GGA-PBEsol gives Be2Os [Fd-3m, cubic] a density of 12.16 g/cm³ and a total density of states (TDOS) at EF of 0.48 per eV per atom.

LAK gives Pt2SnY [Fm-3m, cubic] (remark: without LO-TO splitting) a highest optical phonon frequency at Γ of 169 cm-1.

r²SCAN+U+rVV10 predicts that Cl9Fe2K3 [Cm, monoclinic] has a net magnetization of 0.0 μB/atom.

r²SCAN gives 24R-SiC [R3m] a formation energy of -0.3 eV per atom. In the lab, SiC (F-43m) shows a formation enthalpy of -73.1 kJ/mol (at 298 K).

GGA-PBE predicts that cubic perovskite BaO3Sn (remark: doubtful) has a harmonic average of the effective mass of holes over crystal directions of 1.015 m0.

PBEsol on HSE06 bands + spin-orbit coupling gives AlBaHSi [P3m1, trigonal] (-0.8% uniaxial strain along [0001]) a 300 K electron mobility averaged over x, y and z of 129.6 cm²/Vs, an electron mobility parallel to the applied stress at room temperature of 48.37 cm²/Vs, an average electron mobility perpendicular to the stress at room temperature of 170.2 cm²/Vs, a hole mobility at room temperature averaged over x, y and z of 109.6 cm²/Vs, a hole mobility parallel to the applied stress at room temperature of 71.27 cm²/Vs and a mean hole mobility transverse to the applied stress at room temperature of 128.7 cm²/Vs.

r²SCAN+rVV10 gives F6PbRb2 [P-3m1, trigonal] a density of 5.39 g/cm³, an E_compound − E_competing phases of -58 meV per atom and a cohesive energy of 3.80 eV per atom.

r²SCAN+rVV10 gives Br2Pb3Se3Sn [P3m1, trigonal] a net magnetization of 0.0 μB/atom.

r²SCAN gives BiO3Rb [Pm-3m, cubic] a mean atomic volume of 15 Å³/atom.

r²SCAN gives TbAlCH [R-3m, rhombohedral] a density of 6.70 g/cm³ and a total density of states (TDOS) at EF of 0.136 per eV per atom.

GGA-PBEsol gives the (110) surface of VCrAs2 [Pmc21] (14.4 Å film) a mean distance to the closest neighbouring atom of 2.378 Å, a geometric slab thickness excluding atomic radii of 13.49 Å and a closest atom–atom distance of 2.354 Å.

r²SCAN+D4, averaged at 300 K predicts that HHf2NbS6 [P63/mmc, hexagonal] has a direction-averaged hole mass of 0.50 m0.